Simulation summary

tetragonal YOF / HSE06 / computed smallest direct gap: 6.954 eV [lab value: YOF (R-3m): band gap 7.2 eV (powder)]
Cu3NbSe2Te2 (Cmm2) / r2SCAN / computed smallest direct gap: 1.613 eV
N2O (Pnma) / HSE06+D3 / computed smallest direct gap: 7.728 eV
Ruddlesden-Popper Ba2ZrO4 (I4/mmm), at a pressure of 12 GPa / B3LYP / computed smallest direct gap: 5.229 eV
LaNbO4 (I41/amd), on the lattice of LuNbO4 / DD-r²SCANH / computed smallest direct gap: 6.988 eV [lab value: unstrained LaNbO4 (monoclinic fergusonite, C2/c): band gap 4.35 eV (powder, UV-vis diffuse reflectance)]
C4Cl3CoO4Si (R3), at 1.5 GPa / HSE06+D3 / computed smallest direct gap: 5.366 eV
YZnNS (R-3m) / optB86b-vdW / computed smallest direct gap: 0.946 eV
ScGaAl2O6 (P-3m1), +1.5% axial strain in the [0001] direction / GW (G0W0@PBE) / computed smallest direct gap: 5.447 eV
CeRu4Sn6 (I-42m) / HISS+SOC (remark: doubtful: the gap is so narrow that the bands may be crossed or inverted) / computed smallest direct gap: 0.185 eV
ScInS3 (Cmc21), 2D slab, 1 layer thick / r²SCAN+rVV10 / computed smallest direct gap: 2.432 eV
BaMoO4 (I41/amd) / DD-r²SCANH / computed smallest direct gap: 7.025 eV [lab value: BaMoO4 (scheelite, I41/a): optical gap 4.3 eV (powder, solid-state synthesis at 900 C, crystallite size 154 nm, UV-Vis absorption)]
orthorhombic-I HfO2 (Pbca) / GLLB-SC / computed smallest direct gap: 7.528 eV [lab value: HfO2 (monoclinic, P21/c): smallest direct gap 5.61 eV (powder, 300 K, diffuse reflectance)]
MgLa2TiO6 (C2/m), -1.2% axial strain in the [001] direction / HISS / computed smallest direct gap: 5.808 eV
2H-SiC (P63mc) / rSCAN / computed smallest direct gap: 4.506 eV [lab value: SiC (3C, F-43m): smallest direct gap 6.0 eV (298 K)]
C14H10Br2 (P21/c), at a pressure of 0.5 GPa / HSE06+D3 / computed smallest direct gap: 4.582 eV / hole mass (harmonic mean over directions): 4.662 m_e
C2H8IN (C2/m), at a pressure of 4.5 GPa / HSE06+D3(BJ) / computed smallest direct gap: 5.905 eV